According to r2SCAN meta-GGA, the Cu-Al compound Cu3Al in Pm-3n, #223 has a Vzz(Cu) of -5.62 ×10²¹ V/m², an asymmetry parameter of the electric field gradient at Cu of 0.00, an abs(CQ) for Cu of 29.9 MHz, a highest nuclear quadrupole resonance frequency of copper of 14.9 MHz and a Vzz(Al) of 0.00 ×10²¹ V/m².

According to r2SCAN meta-GGA, Mg2La2Pd in I4/mmm (+1.5% biaxial strain in the (001) plane) has an energy relative to the unstrained structure of 2.274 meV per atom and an average in-plane stress (tensile positive) of 0.885 GPa.

At the r²SCAN+rVV10 level, a (110)-oriented surface of Na-Pd-Pb compound NaPd2Pb in Fm-3m, #225 shows a work function φ of 3.51 eV.

At the PBEsol+SOC level, Ir2HfAl in I4/mmm shows a Tc (μ* = 0.10) of 0.00 K and a Tc (μ* = 0.16) of 0.00 K.

At the r2SCAN meta-GGA level, Sr3Fe2O5Br2 in I4/mmm shows a Néel temperature of 541 K, a mean-field critical temperature of 1160 K, a paramagnetic Curie–Weiss temperature of -1180 K, a magnon bandwidth of 127 meV, a highest magnon speed of 46 km/s and a minimum spin-wave velocity of 1.3 km/s. Experiment gives Sr3Fe2O5Br2 (I4/mmm) a Néel temperature of 540 K (roughly, from the magnetic susceptibility, on a polycrystal).

At the r2SCAN meta-GGA level, BaSi6N8O in Imm2, #44 shows a wavenumber of the lowest-lying optical phonon at the Brillouin zone centre (negative if imaginary) of 76.09 cm⁻¹, a mean electronic dielectric constant ε∞ of 3.973 and a long-wavelength index of refraction (isotropic average) of 1.993.

According to r2SCAN meta-GGA, a (010)-oriented surface of Y2Si2O7 in P21/m, #11 (half a layer of Y termination above 2 O, from the bulk band edges) has a surface ionization potential of 5.43 eV.

At the r²SCAN+U level, Na4Fe2O5 in P21/c shows a B0 of 65 GPa.

At the r2SCAN meta-GGA level, amorphous Ti–Zr–Si (43 at.% Ti, 30 at.% Zr and 27 at.% Si) (remark: a learned potential made the glass; this method failed its lab check) shows a thermal conductivity at 100 K of 1.68 W m⁻¹ K⁻¹, a thermal conductivity at 150 K of 2.38 W m⁻¹ K⁻¹, a thermal conductivity at 200 K of 3.03 W m⁻¹ K⁻¹, a thermal conductivity at 250 K of 3.66 W m⁻¹ K⁻¹, a thermal conductivity at 400 K of 5.54 W m⁻¹ K⁻¹ and a thermal conductivity at 500 K of 6.81 W m⁻¹ K⁻¹.

According to r2SCAN meta-GGA, Ti3Fe4P4 in Immm has a volume scaling exponent of the magnetic moment of 8.02 and a bulk modulus (K) of 159 GPa.

At the r2SCAN meta-GGA level, the (103) surface of AgCuHgGeS4 in I-4 (ending in S over Ge, from the bulk band edges) shows an E_vac − E_CBM of 5.18 eV.

At the r²SCAN+rVV10 level, cubic Ni3Ge (100) on top of orthorhombic TiP2S6 (110) (remark: this method failed a lab check: work of separation) shows a work of separation of 2.71 J/m^2.